Calculated properties

Formula, Symmetry, System, Functional, Remark, Result, measured
rhombohedral B2CrGaO6, "R-3, No. 148", -, GGA-PBEsol, -, longitudinal acoustic velocity (polycrystalline average) 8.800 km/s; polycrystalline shear wave velocity 4.954 km/s; ΘD (elastic) 801.3 K, -
monoclinic GeS4SmTl, "P21/m, No. 11", -, r²SCAN+rVV10, 4f levels left out, energy above the convex hull 0.0 meV per atom; crystallographic density Dx 5.28 g/cm3; formation energy with SOC -1.166 eV atom⁻¹, -
tetragonal Ba2Bi4Pd3Rh, "P-4m2, No. 115", -, r²SCAN+rVV10, -, total DOS at the Fermi energy calculated with SOC 0.57 per eV per atom, -
rock salt NZr, "Fm-3m, No. 225", -, OFR2, -, bulk modulus K 255 GPa, "bulk modulus 216 GPa (single crystal, from measured single-crystal elastic constants)"
orthorhombic Cs2S3Ti, "Cmcm, No. 63", -, r²SCAN + spin-orbit coupling, -, valence-band spin-splitting energy 0.00 meV; linear spin-splitting coefficient for holes 0.00 eV Å; SOC-induced conduction-band spin splitting 0.00 meV; k-linear conduction-band spin-splitting coefficient 0.00 eV Å, -
"tetragonal WSi2(001) on orthorhombic Hf3AlN(001), lattice match 3", -, -, r²SCAN+rVV10, -, W_sep 3.77 J/m²; minimum interfacial distance 2.40 Å; interfacial contact potential 0.654 eV, -
MgZnTe2, R3m, at 300 K, r²SCAN+rVV10, -, median mean free path of heat-carrying phonons 81 nm; median heat-carrier speed 1.9 km/s; κ-weighted median phonon relaxation time 52 ps, -
VIr2Zn, P4/mmm, -, PET-MAD-S 1.6 (machine-learned potential), -, volume per atom 13.7 Å³ per atom, -